Crystal  Symmetry  System  Functional  Remark  net magnetic moment μ [μB per atom]  measured
tetragonal Ca2N2Ni  #139  +3.6% shear strain between [001] and [110]  LDA+U  -  0.00  -
tetragonal CoMn2O4  #76  -  r2SCAN+U  -  0.71  CoMn2O4 (spinel): saturation moment per atom 0.014 μB (4 K)
Hf2GeTeS4  P3m1  -  HSE06 hybrid DFT  -  0.00  -
orthorhombic CuNi5Zn2  #55  -  r2SCAN meta-GGA  -  0.27  -
orthorhombic CeSi  #62  -  RPBE  -  0.49  saturation moment per atom 0.875 μB (orthorhombic FeB-type, single crystal)
hexagonal F2Mn  #186  -  r2SCAN+U  -  0.00  -
tetragonal Au5Cu4Fe  #123  -  r2SCAN meta-GGA  -  0.00  -
monoclinic Co3GeSe5  #10  -  r2SCAN meta-GGA  -  0.12  -
monoclinic OSeV  #12  -  r2SCAN+rVV10  the magnetic order is undecided  0.33  -
orthorhombic AgAs5Si3  #20  -  r2SCAN+rVV10  -  0.00  -
tetragonal Cs4LiNp3O12  #139  -  r2SCAN+U  -  0.00  -
NbRu2Pt  P4/mmm  -  r2SCAN+rVV10  -  0.00  -
monoclinic B4Co5La2  #12  -  r2SCAN meta-GGA  -  0.37  -
trigonal Cs2SSe  #157  -  r2SCAN meta-GGA  -  0.00  -
tetragonal CuKTe2Zn  #119  -  HSE06 hybrid DFT  -  0.00  -
Ba2Ni2Ir  R-3m  -  r2SCAN+rVV10  -  0.00  -
monoclinic Ba3IrO6  #12  -  PBEsol+SOC  -  0.23  -
rhombohedral AlNi4Si3  #146  -  r2SCAN meta-GGA  -  0.00  -
tetragonal Al4Co6TiZr  #139  -  PBEsol+SOC  -  0.17  -
rhombohedral BiEu3O14Pb4  #166  -  r2SCAN meta-GGA  -  0.82  -
CsLiGa2Te2S2  P-1  -  r2SCAN+rVV10  -  0.00  -
monoclinic GeO4Rb4  #15  -  HSE06 hybrid DFT  -  0.00  -
trigonal MoNS34W18  #156  -  r2SCAN+rVV10  the magnetic order is undecided  0.06  -
La4Sn2P  C2/m  -  r2SCAN meta-GGA  -  0.21  -
tetragonal BC14NSi16  #111  -  r2SCAN meta-GGA  -  0.00  -
rock-salt CrN  -  -  PBEsol+SOC  -  1.23  -
tetragonal CoPd5Pt2  #139  spins alternating (101) planes  GGA-PBEsol  -  0.00  -
orthorhombic Mg2ZnZr  #47  -  r2SCAN meta-GGA  -  0.00  -
monoclinic NNbO3S4Zr3  #4  -  r2SCAN meta-GGA  -  0.00  -
tetragonal Te5Ti4  #139  -  r2SCAN+rVV10  the magnetic order is undecided  0.00  -
TaNbV2O6  R3  spins ferromagnetic  r2SCAN meta-GGA  -  0.40  -
CrSiTeO7  P1  -  r2SCAN+rVV10  -  0.00  -